Calculated properties

La3Mg7Pd4 (C2/m, monoclinic) by r²SCAN => spectral reflectance R(λ) at 450 nm 53 %, spectral reflectance R(λ) at 550 nm 62 %, spectral reflectance R(λ) at 633 nm 66 %, spectral reflectance R(λ) at 650 nm 66 %
wurtzstannite Cu2ZnSnS4, Al substituting for Sn by r2SCAN with HSE06 band edges => (1-/0) level relative to the valence band maximum 0.07 eV, (1-/0) level's depth below the conduction band minimum 1.15 eV
Cs2CaH4 (I4/mmm, tetragonal), evaluated at temperature T = 300 K by r²SCAN => frequency at which the normalised accumulated lattice thermal conductivity for 100 nm crystallites reaches 50% 47 cm-1, frequency at which the normalised accumulated lattice thermal conductivity for 100 nm crystallites reaches 90% 170 cm-1
W2MnRu (Fm-3m, cubic) by r²SCAN => net magnetization 0.55 μ_B/atom
ordered K0.5Na0.5MgSi2O5F (C2/m, monoclinic), -3% [100] uniaxial strain by r²SCAN (remark: without LO-TO splitting) => highest phonon wavenumber at q = 0 (without LO–TO splitting) 1155 cm-1
GeS2 (I-42d, tetragonal), under an applied pressure of 2 GPa by GGA-PBEsol (remark: without LO-TO splitting) => highest phonon wavenumber at q = 0 (without LO–TO splitting) 402 cm-1
Cs3HgBr5 (011) (Pnma, orthorhombic), terminated by Br over Br and Cs, from the bulk band edges by HSE => conduction band minimum below the vacuum level 3.36 eV
SrB2O4 (P21/c, monoclinic), evaluated at temperature T = 300 K by r²SCAN => cubic force at classical thermal amplitudes (% of harmonic) 10, percentage contribution of four-phonon processes to the scattering of heat-carrying phonons 5, Wigner coherence term as a percentage of total κ_L 5
Nb3Mn8Ir (P3m1, trigonal), neutral Nb vacancy (next to 1 Ir, 12 Mn and 3 Nb), pure-element reservoirs, 36-atom supercell by r²SCAN => formation energy E_f 3.55 eV
γ-ZrP (Zr(H2PO4)(PO4)·2H2O), hole carriers by HSE06 + spin-orbit coupling (remark: The holes are so heavy that they may hop rather than move in bands, which the calculation assumes) => peak thermoelectric power factor per relaxation time at 300 K 8.8 ×10¹⁰ W/(m K² s), peak thermoelectric power factor per relaxation time at 600 K 18 ×10¹⁰ W/(m K² s), peak thermoelectric power factor per relaxation time at 900 K 21 ×10¹⁰ W/(m K² s)
RbLa2CoO5 (P4/mbm, tetragonal) by r2SCAN+U => m_n* parallel to the (001) plane 29 m0, electron mass parallel to the c-axis 22 m0
K(NH3)2S (C2/c, monoclinic) by r2SCAN+rVV10 => color coordinate L* 53, CIE a* 20, CIELAB b* 33, metric chroma C*_ab 39
4H-SiC–a-Al0.5Si0.5O1.07N0.46 interface by r²SCAN (remark: a learned potential made the glass) => mass density of the insulator 2.55 g/cm3, optical permittivity of the dielectric 2.74
SmYGeI2 (P3m1, trigonal) by r2SCAN+rVV10 (remark: 4f levels left out) => computed direct band gap 0.65 eV, computed band-gap energy (incl. SOC) 0.18 eV, computed direct band gap with SOC 0.63 eV
La4In (P21/c) by r²SCAN => elastic constant C44 6.4 GPa, elastic constant C55 15.7 GPa, elastic constant C66 16.8 GPa, elastic constant C15 3.1 GPa, elastic constant C25 -1.9 GPa, elastic constant C35 -4.2 GPa
NaVO2 (C2/m, monoclinic) by r2SCAN+U => maximum integrated spin magnetization within an atomic sphere 1.52 μB [measured: ordered moment = 0.98 μB (powder, for V)]